DFT results

* lead(IV) oxide (PbO₂) (I4/m): CHGNet 0.3.0 (machine-learned potential) (remark: without LO-TO splitting) highest optical phonon frequency at Γ 558 cm-1; vs experiment: PbO2 (P42/mnm): highest zone-centre phonon = 653 cm⁻¹ (Raman)
* SrIrAl4 (Cmcm): r²SCAN resistivity–mean free path product along the worst axis 27.9 ×10⁻¹⁶ Ω m²
* RbEuBeF6 (P21/m): r²SCAN average volume of rubidium atoms by Bader partitioning 24.6 Å3, average volume of europium atoms by Bader partitioning 14.1 Å3, average volume of beryllium atoms by Bader partitioning 1.3 Å3, average volume of fluorine atoms by Bader partitioning 14.7 Å3
* SrSe4 (C2/c): GGA-PBEsol atomic volume 25 Å³/atom
* Mo₅SrO₈(010) surface (P2₁/c): r²SCAN γ_surf 1.2 J/m²
* 2H-CuYO₂ (P6₃/mmc), substitutional Cl on the O site (ClO): r2SCAN with HSE06 band edges (1+/0) level relative to the valence band maximum 2.54 eV, (1+/0) level's depth below the conduction band minimum 1.41 eV, (0/1-) level relative to the valence band maximum 2.73 eV, (0/1-) level's depth below the conduction band minimum 1.21 eV
* Mo₂EuFrO₈ (P3̄m1): r2SCAN+U VBM offset between the two spin channels 0.50 eV, opposite-spin CBM relative to the overall CBM 3.44 eV
* EuSn2I6 (R-3m): r2SCAN+U ⟨μ_spin(Eu)⟩ including induced moments 6.96 μB
* Ge₁₁Si₁₈P₃ (P1): r²SCAN mean Bader charge on germanium atoms -0.16 e, mean Bader charge on silicon atoms 0.29 e, mean Bader charge on phosphorus atoms -1.18 e
* Al₂InRe (I4/mmm): HSE atomic volume 16 Å³/atom
* Bi₂Sr₂O₂Se₃ (C2/m), substitutional F on the Se site (FSe), Wyckoff position 4i (0.37, 0, 0.29), at the chemical potential limit that most favours the defect: r2SCAN with HSE06 band edges (remark: further charges may be stable) formation energy with the Fermi level at midgap 1.27 eV
* Zr₃Sc (Pmm2): r²SCAN elastic constant C44 39.9 GPa, elastic constant C55 51.2 GPa, elastic constant C66 41.9 GPa